[DFT-PBEsol] γ-Ge3N4 in Fd-3m, at 2.5 GPa: frequency of the lowest Γ-point optical mode (negative values denote imaginary frequencies) = 150.4 cm⁻¹, relative permittivity εr (electronic contribution, averaged over directions) = 6.840, mean long-wavelength refractive index = 2.615, birefringence (ne − no) = 0.000 [expt.: Ge3N4 (Fd-3m) at ambient pressure: refractive index = 2.4 (Brillouin scattering combined with laser ultrasonics)]
[MACE-MPA-0 (machine-learned potential)] RuAl2 in I4/mmm: frequency of the lowest Γ-point optical mode (negative values denote imaginary frequencies) = 228.5 cm⁻¹
[DFT-r2SCAN] Cd2Be3S3Se2 in R3m: frequency of the lowest Γ-point optical mode (negative values denote imaginary frequencies) = 31.81 cm⁻¹
[DFT-PBEsol] Ti2VSi2 in P4/mbm, uniaxially strained by -0.5% along [110]: frequency of the lowest Γ-point optical mode (negative values denote imaginary frequencies) = 139.7 cm⁻¹
[PBEsol+U] hexagonal ZnS, shear strain of +2.25% between the [0001] and [1-100] directions: frequency of the lowest Γ-point optical mode (negative values denote imaginary frequencies) = 74.35 cm⁻¹, relative permittivity εr (electronic contribution, averaged over directions) = 5.589, mean long-wavelength refractive index = 2.364 [expt.: unstrained ZnS (F-43m): refractive index = 2.37 (at 589 nm); unstrained ZnS (phase not stated): electronic permittivity = 5.2]
[DFT-HSE06] AuAgCl6 in R-3, -1% biaxial strain in the (0001) plane: frequency of the lowest Γ-point optical mode (negative values denote imaginary frequencies) = 55.97 cm⁻¹
[DFT-PBEsol] AgInCl3Br in P1: frequency of the lowest Γ-point optical mode (negative values denote imaginary frequencies) = 24.69 cm⁻¹, relative permittivity εr (electronic contribution, averaged over directions) = 3.241, mean long-wavelength refractive index = 1.800